C6H4Br2 (P21/c) | r2SCAN+rVV10 | formation energy: 0.03 eV per atom
alpha2-Ti3Al | hybrid DFT (HSE06) (remark: doubtful: it includes the strain energy of another functional's geometry) | formation energy: -0.30 eV per atom; vs experiment: formation enthalpy -100 kJ/mol, or -0.26 eV/atom
Hf2TiPd4As4 (Pm) | DFT (r2SCAN) | formation energy: -0.80 eV per atom
Mn3AlO6 (Ia-3) | r2SCAN+U | formation energy: -2.37 eV per atom
SrRh6SiP3 (P-6m2) | DFT (r2SCAN) | formation energy: -0.91 eV per atom
Cd2GeSiP4 (I-4) | DFT (r2SCAN) | formation energy: -0.23 eV per atom
LaAlGa2O6 (R-3) | DFT (r2SCAN) | formation energy: -2.81 eV per atom
NaAgC5O5·2H2O (Pbcm) | r2SCAN+rVV10 | formation energy: -0.89 eV per atom
RbAu (F-43m) | HSE06+D3 | formation energy: 0.18 eV per atom
InGa2Se4 (Cc) | r2SCAN+rVV10 | formation energy: -0.66 eV per atom
CaFe2Si2 (I4/mmm) | DFT (r2SCAN) | formation energy: -0.35 eV per atom
YCoGa (Pnma) | DFT (r2SCAN) | formation energy: -0.46 eV per atom
LaAg (Pnma) | DFT (r2SCAN) | formation energy: -0.27 eV per atom
Mn3CoRh12 (P4/mmm) | DFT (r2SCAN) | formation energy: -0.16 eV per atom
Sr3Pd4Si2 (C2/m) | DFT (r2SCAN) | formation energy: -0.73 eV per atom
Sc6ReO12 (R-3) | DFT (r2SCAN) | formation energy: -3.40 eV per atom
MgMnGa4Se8 (P-4) | r2SCAN+rVV10 | formation energy: -0.85 eV per atom
Pu2TcH6 (Fm-3m) | DFT (r2SCAN) | formation energy: -0.51 eV per atom
AgTaNbS4 (P3m1) | r2SCAN+rVV10 | formation energy: -1.05 eV per atom
CaLaAu4 (I-4m2) | DFT (r2SCAN) | formation energy: -0.77 eV per atom
InB4As5 (Imm2) | DFT (PBEsol) | formation energy: 0.11 eV per atom
Y2NbC2 (P-3m1) | vdW-DF3-opt2 | formation energy: -0.50 eV per atom
YOs2 (Fd-3m) | PET-MAD-S 1.6 (machine-learned potential) | formation energy: -0.31 eV per atom; vs experiment: YOs2 (P63/mmc): formation enthalpy -74.4 kJ/mol, or -0.257 eV/atom (powder, direct synthesis calorimetry at 1473 K)
In2Ga3PSb4 (R3m) | r2SCAN+rVV10+SOC (remark: doubtful: it includes the strain energy of another functional's geometry) | formation energy: -0.17 eV per atom
Li2PbGeS4 (I-42m) | vdW-DF2 | formation energy: -0.96 eV per atom
LiTlMgF6 (P42nm) | DFT (r2SCAN) | formation energy: -2.87 eV per atom
YScAl2N4 (P4mm) | r2SCAN+D3(BJ)-ATM | formation energy: -1.58 eV per atom
Zn2NF (I41/amd) | DFT (LDA) (remark: doubtful: it includes the strain energy of another functional's geometry) | formation energy: -0.95 eV per atom
Ba11AlSb3As6 (Iba2) | DFT (r2SCAN) | formation energy: -1.26 eV per atom
Lu5Ge3 (P63/mcm) | r2SCAN+D3 | formation energy: -0.90 eV per atom; vs experiment: formation enthalpy -744.8 kJ/mol, or -0.9649 eV/atom (298.15 K)
rock-salt EuTe (Fm-3m) | hybrid DFT (HSE06) | formation energy: -1.93 eV per atom; vs experiment: formation enthalpy -389.9 kJ/mol (rock-salt, 298 K)
Lu2CrO6 (I-42m) | r2SCAN+rVV10 | formation energy: -3.02 eV per atom